Simulation summary

tetragonal Pa3Ir intermetallic (space group I-42m, no. 121); DFT-r2SCAN; transport spin polarisation Pt (negative for minority spin): 0.0 %; lowest plasma frequency ωp along any direction: 1.67 eV; maximum directional plasma frequency ωp,max: 2.64 eV; ρ × λ: 20.2 10⁻¹⁶ Ω m²; product of bulk resistivity and mean free path along the most favourable axis: 12.9 10⁻¹⁶ Ω m²; ρλ figure of merit along the least favorable axis: 28.1 10⁻¹⁶ Ω m²
delafossite CuTaN2; DFT-HSE06; calculated bandgap energy: 1.51 eV; vs measured: optical gap = 1.5 eV (powder, diffuse reflectance)
trigonal calcium aluminum silicide (CaAl2Si2) (space group P-3m1, no. 164), (11-20) surface plane, 8.3 Å slab; DFT (LDA) (remark: doubtful: it includes the strain energy of another functional's geometry); surface energy γ: 1.12 J/m²
B1 BaS; DFT-r2SCAN; volume: 33.1 Å³ per atom; vs measured: volume = 32.58 Å³/atom (diffraction)
LiMgN (space group F-43m); DFT (LDA); arithmetic mean of the Voigt and Reuss shear moduli: 92.76 GPa; Hill Young's modulus EH: 218.6 GPa; elastic stiffness constant C11: 287.8 GPa; elastic stiffness constant C12: 25.99 GPa; elastic stiffness constant C44: 73.46 GPa
tetragonal sodium lanthanum titanium oxide (NaLaTiO4) (space group P4/nmm, no. 129); DFT-HSE06; calculated bandgap energy: 4.25 eV
trigonal palladium platinum silver hydride (PdPtAgH) (space group P3m1, no. 156); r2SCAN+rVV10; formation enthalpy: -0.01 eV atom⁻¹
trigonal ordered In0.5Ga0.5N (space group P3m1, no. 156), under biaxial strain of +2.4% in the (0001) plane; DFT-PBEsol; polycrystalline transverse sound velocity: 3.294 km s⁻¹; elastic-constant Debye temperature TD: 455.6 K